Simulation summary

Calculations on RbZn(NO2)3 (R3) with r²SCAN yield a volume of 13 Å³/atom.

Calculations on C1 N2 Ta6 (P-31m, No. 162) with r²SCAN yield a volume of 13 Å³/atom.

Calculations on As4S4 (tetraarsenic tetrasulfide) (I-42m, No. 121) with r2SCAN+D4 yield a volume of 27 Å³/atom. Experimentally, As4S4 (P21/c) has a volume of 24.91 Å³/atom (293 K, diffraction).

With r2SCAN+D4, we obtain for As2O3 (arsenic(III) oxide) (P2_1, No. 4) a volume of 17 Å³/atom. In experiments on As2O3 (P21/c), the volume is 16.34 Å³/atom (298 K, diffraction).

Calculations on AgInTe2 (I-42d) with r2SCAN+rVV10 yield a volume of 34 Å³/atom. In the lab, it shows a volume of 33.02 Å³/atom (diffraction).

Calculations on cesium calcium phosphide (CsCaP) (P4/nmm, No. 129) with r2SCAN+rVV10 yield a volume of 34 Å³/atom.

Calculations on brucite MgH2O2 (P-3m1, No. 164) with PBE+rVV10L yield a volume of 8 Å³/atom. Experiment gives it a volume of 8.20 Å³/atom (diffraction).

With r2SCAN+rVV10, we obtain for KNaAgBi intermetallic (P2_1/c, No. 14) a volume of 29 Å³/atom.

Calculations on barium gold sulfide (BaAu2S2) (I4/mmm, No. 139) with HSEsol yield a volume of 22 Å³/atom. As measured, BaAu2S2 (I41/amd) has a volume of 26.10 Å³/atom (293 K, diffraction).

Calculations on rock-salt lanthanum arsenide (Fm-3m, No. 225) with r²SCAN yield a volume of 30 Å³/atom. In the lab, it shows a volume of 29.09 Å³/atom (diffraction).

Calculations on zincospiroffite (Zn2Te3O8) with HSE06 yield a volume of 15 Å³/atom. In experiments on Zn2Te3O8 (C2/c), the volume is 14.82 Å³/atom (diffraction).

Calculations on Y2Ir intermetallic (Pnma, No. 62) with r²SCAN yield a volume of 24 Å³/atom.

Calculations on F4 La2 Te1 (R-3m, No. 166) with r²SCAN yield a volume of 18 Å³/atom.

Calculations on cesium sodium hydride (CsNaH2) (Cmce, No. 64) with r²SCAN yield a volume of 25 Å³/atom.

With PBE, we obtain for B1 Ga1 P1 Sb1 (P3m1, No. 156) a volume of 20 Å³/atom.

Calculations on PtIn8Pb2 intermetallic (P4/mmm, No. 123) with r²SCAN yield a volume of 27 Å³/atom.